Simulation summary

DFT-r2SCAN gives γ-CsPbI3 (Pnma) (+1% biaxial strain in the (001) plane) a volume of 47.1 Å³/atom. Measurements on unstrained CsPbI3 (Pnma) find a volume of 44.51 Å³/atom (295 K, diffraction).
r2SCAN+rVV10 gives BaSrPtZn (R3m) a computed band gap of 0.00 eV.
DFT-PBEsol gives AgCuZnAl (F$\bar{4}$3m) a lowest optical phonon at the zone centre (negative if imaginary) of 116.7 cm⁻¹.
r2SCAN+rVV10 predicts that RaCrAsO (P4/nmm) has a states at Fermi level with spin-orbit coupling of 0.63 per eV per atom.
DFT-r2SCAN gives TaNb$_{2}$WGa$_{2}$ (P4mm) (m/n superlattice, m = 1, n = 1) a volume of 16.7 Å³/atom.
r2SCAN+rVV10 predicts that MgCl$_{2}$(0001) [P$\bar{3}$m1]/FeP$_{2}$(010) [Pnnm] has a work of separation of 0.207 J/m², a shortest distance across of 3.49 Å and an interface dipole of -0.0993 eV.
DFT-r2SCAN predicts that Ta$_{2}$MnCo$_{9}$ (P4/mmm) has an interband ε2 (3 eV) of 23 and an interband ε2 (5 eV) of 8.2.
DFT-r2SCAN gives VMo$_{5}$ (Cmmm) a bulk modulus of 262 GPa.
DFT-r2SCAN predicts that BaGaIO$_{6}$ (P312) has a nearest neighbours (I–O) of 1.89 Å, a nearest neighbours (Ga–O) of 1.99 Å and a nearest neighbours (Ba–O) of 2.69 Å.
phonons alone in r2SCAN, at 300 K gives Pd$_{5}$TlTe$_{2}$ (I4/mmm) a mean free path of electrons at 300 K in r2SCAN of 6.6 nm.
r2SCAN+rVV10 gives amorphous Si71P18Ca11 oxide (remark: a learned potential made the glass; this method failed its lab check; its conductivities tend to be low) a Allen-Feldman thermal conductivity (100 K) of 0.423 W/(m K), a Allen-Feldman thermal conductivity (150 K) of 0.574 W/(m K), a Allen-Feldman thermal conductivity (200 K) of 0.678 W/(m K), a Allen-Feldman thermal conductivity (250 K) of 0.753 W/(m K), a Allen-Feldman thermal conductivity (400 K) of 0.888 W/(m K) and a Allen-Feldman thermal conductivity (500 K) of 0.939 W/(m K).
DFT-r2SCAN predicts that Ta$_{2}$Ni$_{9}$Al (P4/mmm) has a resistivity times mean free path along worst axis of 46.5 ×10⁻¹⁶ Ω m².
r2SCAN+rVV10 gives Sc$_{5}$Bi$_{4}$Se (I4/mmm) a density of 7.42 g/cm³, an energy above competing phases of 40 meV/atom, a cohesive energy of 4.42 eV/atom and a states at Fermi level of 0.28 per eV per atom.
r2SCAN+U gives the (211) surface of quadruple perovskite YCu3Fe4O12 (Im-3) (ending in YFeO2 (out of YCuFe2O2) over O and O, from the bulk band edges) a surface ionization energy of 6.00 eV.
r2SCAN with HSE06 band edges gives V$_\text{Ta}$ in KTaS$_{5}$ (P2$_{1}$/c) (site 4e, (x, y, z) = (0.04, 0.07, 0.74), μ limit with the lowest defect E$_{form}$) (remark: further charges may be stable) a formation energy with Fermi level in mid gap of 1.63 eV.
DFT-r2SCAN gives S$_\text{Te}$ (site 3 of 3) in Ag$_{2}$SnTe$_{3}$ (Cc) (1 out of 18) a substitution energy of -0.22 eV.